| Crystal | Symmetry | Case | Theory | Remark | Result |
|---|---|---|---|---|---|
| Rb5Pa3Te8 | R-3m | - | r²SCAN+rVV10 | - | Rb 4p electron count per atom (filled states) 6.0; mean energy of the filled rubidium 4p states measured from the valence band edge -12.20 eV; Pa 6d electron count per atom (filled states) 2.3; Pa 5f electron count per atom (filled states) 1.9; mean energy of the filled protactinium 5f states measured from the valence band edge -0.86 eV; Te 5s electron count per atom (filled states) 1.7 |
| Ca3Ni4Ga2 | C2/m | - | r2SCAN meta-GGA | - | elastic shear modulus 29.9 GPa; elastic modulus (E) 78.7 GPa; negative ratio of transverse to axial strain 0.32; D_calc 4.94 g/cc; bulk modulus (K) 70.1 GPa; universal anisotropy index A^U 0.89 |
| Ni3AuN | Pm-3m | - | r2SCAN meta-GGA | - | electric field gradient Vzz at Ni 6.90 ×10²¹ V/m²; η of the EFG at Ni 0.00; modulus of the nickel nuclear quadrupole coupling e²Qq/h 27.0 MHz; highest ν_NQR(Ni) 13.5 MHz; electric field gradient Vzz at Au 0.00 ×10²¹ V/m²; electric field gradient Vzz at N 0.00 ×10²¹ V/m² |
| La2PtAl | Amm2 | - | r2SCAN meta-GGA | - | K0 63 GPa |
| ZnO(10-10) with a CoSn2 overlayer | - | - | r²SCAN with HSE06 band edges | this method failed its lab check | electron Schottky barrier -0.01 eV; hole Schottky barrier 2.51 eV |
| Li2Ba2Mg2Al2GeSiN8 | P1 | - | PBEsol ΔSCF, scaled to measurement | - | estimated energy of the first Ce³⁺ 4f–5d absorption band 2.36 eV |
| Ba8Al10O5(BO3)12 | P-1 | point defect K_Ba, Wyckoff site 2i, x = 0.28, y = 0.45, z = 0.86 | HSE06 hybrid DFT | further charges may be stable | acceptor ionization energy (0/-1) 0.95 eV; trap depth Ec − Et (0/-1) 5.30 eV |
| AuCu2Sn | I-4m2 | - | DFT-LDA | - | D(E) averaged from about 0.2 eV below to about 0.2 eV above EF 0.263 states/eV per atom; orientationally averaged unscreened plasma frequency 6.812 eV; intraband plasma frequency ωp (E ∥ ab) 7.104 eV; c-axis unscreened plasma energy 6.188 eV; (ρλ)_avg over directions 10.76 10⁻¹⁶ Ω m²; (ρλ)_ab 10.22 10⁻¹⁶ Ω m² |
| Cs3Rb2NpF9 | P-3m1 | - | r²SCAN shifted to the HSE06 gap | - | n⊥c (λ = 589 nm) 1.44; n (E ∥ c, λ = 589 nm) 1.45 |
| (11-20) Pt3Ag surface | R-3m | 5.5 Å thick | v2-sregTM | - | vacuum work function 5.15 eV |
| MgPtO2 | Cmmm | - | r2SCAN meta-GGA | - | plasma energy 4.83 eV; root-mean-square Fermi velocity 5.05 ×10⁵ m/s; ρ0λ product 16.1 ×10⁻¹⁶ Ω m²; min. plasma freq. 0.53 eV; largest intraband plasma frequency 6.78 eV; ρλ along the most favorable axis 9.63 ×10⁻¹⁶ Ω m² |
| Rb4Ge(P2Se6)2 | Pca2_1 | - | PBE0 | - | calculated Eg (direct) 3.20 eV |